{"compound": "B2 ruthenium aluminide (RuAl)", "space_group": "Pm-3m", "method": "PET-OMAD-S (machine-learned potential)", "average linear thermal expansion coefficient at 300 K [ppm/°C]": 8.214, "mean Gruneisen parameter ⟨γ⟩ (300 K)": 1.800, "heat capacity Cp at 300 K [J/(mol K)]": 44.98, "298.15 K entropy [J/(mol K)]": 51.16}
{"compound": "AlB2-type titanium diboride (TiB2)", "space_group": "P6/mmm", "method": "DFT (PBEsol)", "average linear thermal expansion coefficient at 300 K [ppm/°C]": 4.628, "mean Gruneisen parameter ⟨γ⟩ (300 K)": 1.274, "heat capacity Cp at 300 K [J/(mol K)]": 43.68, "298.15 K entropy [J/(mol K)]": 26.922, "lab value": "linear thermal expansion coefficient = 8.1 10⁻⁶/K (298 to 1573 K), heat capacity = 43.8 J/(mol K), standard entropy = 28.5 J/(mol K) (hexagonal, 298 K)"}
{"compound": "Cr3W", "space_group": "Fm-3m", "method": "PET-OMAD-S (machine-learned potential)", "average linear thermal expansion coefficient at 300 K [ppm/°C]": 6.812, "mean Gruneisen parameter ⟨γ⟩ (300 K)": 1.777, "heat capacity Cp at 300 K [J/(mol K)]": 91.04, "298.15 K entropy [J/(mol K)]": 102.32}
{"compound": "rock-salt LaSe", "space_group": "Fm-3m", "method": "PET-OMAD-S (machine-learned potential)", "average linear thermal expansion coefficient at 300 K [ppm/°C]": 6.947, "mean Gruneisen parameter ⟨γ⟩ (300 K)": 1.208, "heat capacity Cp at 300 K [J/(mol K)]": 48.84, "298.15 K entropy [J/(mol K)]": 85.50, "lab value": "heat capacity = 11.757 cal/(mol K) (298 K), standard entropy = 19.4 cal/(mol K) (298 K)"}
{"compound": "InGaN2", "space_group": "P3m1", "method": "DFT (PBEsol)", "298.15 K entropy [J/(mol K)]": 80.56}
{"compound": "titanium monosulfide (TiS)", "space_group": "P-6m2", "method": "PET-OMAD-S (machine-learned potential)", "lowest q = 0 optical phonon frequency ν_opt (minus sign if imaginary) [cm⁻¹]": 359.3, "average linear thermal expansion coefficient at 300 K [ppm/°C]": 8.714, "linear thermal expansion coefficient perpendicular to the c axis at 300 K [ppm/°C]": 9.192, "linear thermal expansivity along c at 300 K [ppm/°C]": 7.758, "mean Gruneisen parameter ⟨γ⟩ (300 K)": 1.486, "heat capacity Cp at 300 K [J/(mol K)]": 42.84, "lab value": "TiS (P63/mmc): heat capacity = 48.1 J/(mol K) (298.15 K)"}
{"compound": "SrMgBiH", "space_group": "P-3m1", "system": "element: Sr", "method": "PBEsol, harmonic, at constant volume", "harmonic lattice specific heat at 298 K computed with the PBEsol functional [J/(mol K)]": 82.4}
{"compound": "indium(I) iodide (InI)", "space_group": "Cmcm", "method": "DFT (PBEsol)", "lowest q = 0 optical phonon frequency ν_opt (minus sign if imaginary) [cm⁻¹]": 23.94, "average linear thermal expansion coefficient at 300 K [ppm/°C]": 39.32, "mean Gruneisen parameter ⟨γ⟩ (300 K)": 2.097, "heat capacity Cp at 300 K [J/(mol K)]": 53.20, "298.15 K entropy [J/(mol K)]": 116.92, "lab value": "linear thermal expansion coefficient = 66 10⁻⁶/K (along c, 298 to 498 K, X-ray diffraction), heat capacity = 52.7 J/(mol K) (single crystal, 300 K), standard entropy = 124 J/(mol K)"}